First-principles data

| Formula | Space group | Functional | Remark | Result | experimental value |
|---|---|---|---|---|---|
| P42/mnm TaO2(110) on P63mc CdS(10-10) | - | r²SCAN+rVV10 with HSE06 band edges | this method failed a lab check: a barrier's change between two metals on one substrate | electron injection barrier -0.0653 eV; hole injection barrier 2.26 eV | - |
| TiTa2Mo | Immm | r²SCAN+rVV10 | - | net spin moment 0.00 μB/atom | - |
| CuPtPS2 | Cmc2_1 | HSE06 + SOC | - | intrinsic S at 600 K 67 μV K⁻¹; intrinsic S at 900 K 51 μV K⁻¹ | - |
| Ga4(OH)8Cl3F | P1 | r2SCAN meta-GGA | - | theoretical density 3.25 g/cc; decomposition energy (negative if stable) 36 meV atom⁻¹; E_coh per atom 3.87 eV per atom | - |
| NaAcPb2S4 | Cmme | DFT (PBEsol) | - | atomic volume 26.0 A^3/atom | - |
| CeCuMgS3 | P2_1/m | r2SCAN meta-GGA | - | me* (3° from [100]) 0.48 m_e; effective mass of electrons along the crystallographic b axis 0.68 m_e; effective electron mass at 3° to the ab-plane normal 1.4 m_e | - |
| UIrSi2 | Immm | DFT-LDA | - | net spin moment 0.33 μB/atom | - |
| Mn3Sn | Fm-3m | PET-OMat-S (machine-learned potential) | not the ground state | atomic volume 13.8 A^3/atom | Mn3Sn (P63/mmc): volume 15.77 Å³/atom (diffraction) |